DFT results

We ran r2SCAN+D3(BJ)-ATM on AuKF6 in R-3, no. 148 (at the lattice parameters of RbAuF6) and found that its wavenumber of the lowest-lying optical phonon at the Brillouin zone centre (negative if imaginary) is 71.31 1/cm, its orientationally averaged electronic relative permittivity ε_r,∞ is 2.398, its static refractive index n(0) averaged over directions is 1.549 and its linear birefringence (e-ray index minus o-ray index) is 0.037.

We ran r²SCAN on PdEuGe3 in I4mm, no. 107 and found that its wavenumber of the lowest-lying optical phonon at the Brillouin zone centre (negative if imaginary) is 82.74 1/cm.

When GaN is calculated with PBEsol, the wavenumber of the lowest-lying optical phonon at the Brillouin zone centre (negative if imaginary) is 137.9 1/cm, the average lattice thermal conductivity at 300 K is 216.4 W/m·K, the in-plane (⊥ c) lattice thermal conductivity at 300 K is 219.3 W/m·K, the c-axis component of the lattice thermal conductivity tensor at 300 K is 210.5 W/m·K and the average κ_L at 300 K (isotopically pure) is 294.2 W/m·K. Measurements on it find a thermal conductivity of 210 W/(m K) (300 K), a thermal conductivity of 2 W/(cm K) (single crystal, 1e+18 carriers per cm³, in the basal plane, 298 K, n-type, laser flash) and a thermal conductivity of 200 W/(m K) (along c).

We ran PET-MAD-S 1.6+D3(BJ) (machine-learned potential) on Cu2InPSe4 in I-42m, no. 121 and found that its wavenumber of the lowest-lying optical phonon at the Brillouin zone centre (negative if imaginary) is 48.68 1/cm.

We ran r²SCAN on cinnabar-type CdTe in P3121, no. 152 and found that its wavenumber of the lowest-lying optical phonon at the Brillouin zone centre (negative if imaginary) is 17.11 1/cm.

We ran PBEsol on ZrNi6Al in P4/mmm (+3% biaxial strain in the (110) plane, other dimensions held) and found that its wavenumber of the lowest-lying optical phonon at the Brillouin zone centre (negative if imaginary) is 126.2 1/cm.

We ran MACE-MPA-0 (machine-learned potential) on ZnRuNbHf in I4/mmm, no. 139 (shear strain of +1.12% between the [001] and [110] directions) (remark: doubtful: it relaxed to a cell whose proportions differ from the given one's by over 8%) and found that its wavenumber of the lowest-lying optical phonon at the Brillouin zone centre (negative if imaginary) is 69.39 1/cm.

When NbTaMg4N6 in Cm, no. 8 (under an applied pressure of 10 GPa) is calculated with PBEsol, the wavenumber of the lowest-lying optical phonon at the Brillouin zone centre (negative if imaginary) is 144.5 1/cm, the orientationally averaged electronic relative permittivity ε_r,∞ is 6.548 and the static refractive index n(0) averaged over directions is 2.559.

We ran PET-MAD-S 1.6 (machine-learned potential) on Nb3HfC2P2 in P3m1, no. 156 and found that its wavenumber of the lowest-lying optical phonon at the Brillouin zone centre (negative if imaginary) is 102.5 1/cm.

When CaAg2In in Fm-3m (at 3 GPa) is calculated with PBEsol, the wavenumber of the lowest-lying optical phonon at the Brillouin zone centre (negative if imaginary) is 80.39 1/cm.

When ZrTi2Pt3Si3 in P3m1 is calculated with PBEsol, the wavenumber of the lowest-lying optical phonon at the Brillouin zone centre (negative if imaginary) is 74.44 1/cm, the orientationally averaged electronic relative permittivity ε_r,∞ is 17.55 and the static refractive index n(0) averaged over directions is 4.189.

When GaAlIn2Te4 in I-42m, no. 121 is calculated with HISS, the wavenumber of the lowest-lying optical phonon at the Brillouin zone centre (negative if imaginary) is -31.48 1/cm.

When GaAl3Bi4O12 in P-1, no. 2 is calculated with r²SCAN, the wavenumber of the lowest-lying optical phonon at the Brillouin zone centre (negative if imaginary) is -39.11 1/cm.

We ran r²SCAN on PdLa2Mg2 in I4/mmm, no. 139 (at the lattice parameters of Mg2Sc2Pd) and found that its wavenumber of the lowest-lying optical phonon at the Brillouin zone centre (negative if imaginary) is 68.72 1/cm.

When PdIn2 in R-3m is calculated with PBEsol, the wavenumber of the lowest-lying optical phonon at the Brillouin zone centre (negative if imaginary) is 66.35 1/cm.

When ZnAu3 in P-6m2, no. 187 is calculated with MACE-MPA-0 (machine-learned potential), the wavenumber of the lowest-lying optical phonon at the Brillouin zone centre (negative if imaginary) is 35.50 1/cm.

When InRhIrHf in I-4m2, no. 119 is calculated with HSE06, the wavenumber of the lowest-lying optical phonon at the Brillouin zone centre (negative if imaginary) is 124.0 1/cm.

When In6NP3As2 in Pm, no. 6 is calculated with MACE-MPA-0+D3(BJ) (machine-learned potential), the wavenumber of the lowest-lying optical phonon at the Brillouin zone centre (negative if imaginary) is 44.93 1/cm.

When Al3B2As5 in R3m (+2.4% biaxial strain in the (10-10) plane, other dimensions held) is calculated with PET-OMat-S (machine-learned potential), the wavenumber of the lowest-lying optical phonon at the Brillouin zone centre (negative if imaginary) is 56.39 1/cm.

We ran r2SCAN+D3(BJ) on In2ZnGeO6 in P-3m1, no. 164 and found that its wavenumber of the lowest-lying optical phonon at the Brillouin zone centre (negative if imaginary) is -35.21 1/cm.

We ran PBEsol on Zn2MgS3 in P63mc, no. 186 and found that its wavenumber of the lowest-lying optical phonon at the Brillouin zone centre (negative if imaginary) is 33.24 1/cm, its average lattice thermal conductivity at 300 K is 15.50 W/m·K, its in-plane (⊥ c) lattice thermal conductivity at 300 K is 17.71 W/m·K, its c-axis component of the lattice thermal conductivity tensor at 300 K is 11.07 W/m·K and its average κ_L at 300 K (isotopically pure) is 16.17 W/m·K.

When CoRuTa in P63/mmc, no. 194 (-1.5% axial strain in the [0001] direction) is calculated with MACE-MPA-0 (machine-learned potential), the wavenumber of the lowest-lying optical phonon at the Brillouin zone centre (negative if imaginary) is 89.13 1/cm.

When Al4NbZr in F-43m, no. 216 (+1% equibiaxial strain in (001), other strain components zero) is calculated with PBEsol, the wavenumber of the lowest-lying optical phonon at the Brillouin zone centre (negative if imaginary) is 134.0 1/cm.

We ran PBEsol on In2GaAlAs4 in P-4m2 (on the lattice of In2GaAlSb4) and found that its wavenumber of the lowest-lying optical phonon at the Brillouin zone centre (negative if imaginary) is 48.17 1/cm.

When Zn2CsRbAs2 in P-3m1, no. 164 is calculated with LDA, the wavenumber of the lowest-lying optical phonon at the Brillouin zone centre (negative if imaginary) is 46.03 1/cm.

We ran PET-OMat-S (machine-learned potential) on Pb2Si11C in Imm2, no. 44 and found that its wavenumber of the lowest-lying optical phonon at the Brillouin zone centre (negative if imaginary) is 32.80 1/cm.

When MoCa2O5 in C2, no. 5 (under an applied pressure of 3 GPa) is calculated with PET-OMAD-S (machine-learned potential), the wavenumber of the lowest-lying optical phonon at the Brillouin zone centre (negative if imaginary) is 153.8 1/cm.

We ran HSE06 on InZr2N MAX phase (uniaxial [0001] strain of +1.5%, laterally clamped) and found that its wavenumber of the lowest-lying optical phonon at the Brillouin zone centre (negative if imaginary) is 63.29 1/cm.

We ran PBEsol on WMoN in P4/nmm and found that its wavenumber of the lowest-lying optical phonon at the Brillouin zone centre (negative if imaginary) is 104.7 1/cm.

We ran r²SCAN on cubic YOF in F-43m, no. 216 and found that its wavenumber of the lowest-lying optical phonon at the Brillouin zone centre (negative if imaginary) is 269.5 1/cm, its average lattice thermal conductivity at 300 K is 14.20 W/m·K and its average κ_L at 300 K (isotopically pure) is 14.21 W/m·K.

We ran MACE-MPA-0 (machine-learned potential) on MnCo2Al in Fm-3m (+0.8% biaxial strain in the (001) plane) and found that its wavenumber of the lowest-lying optical phonon at the Brillouin zone centre (negative if imaginary) is 216.3 1/cm.

When SbSeCl in P3m1, no. 156 is calculated with rev-vdW-DF2, the wavenumber of the lowest-lying optical phonon at the Brillouin zone centre (negative if imaginary) is 96.44 1/cm, the average lattice thermal conductivity at 300 K is 2.198 W/m·K, the in-plane (⊥ c) lattice thermal conductivity at 300 K is 2.858 W/m·K, the c-axis component of the lattice thermal conductivity tensor at 300 K is 0.877 W/m·K and the average κ_L at 300 K (isotopically pure) is 2.210 W/m·K.